Computed values

- rhombohedral MgCaO2 in R-3m: DFT (PBEsol) ΔEf -2.85 eV/atom
- B2 ruthenium monoaluminide: DFT (PBE) average volume per atom 13.6 Å3/atom; vs experimental value: volume = 13.39 Å³/atom (diffraction)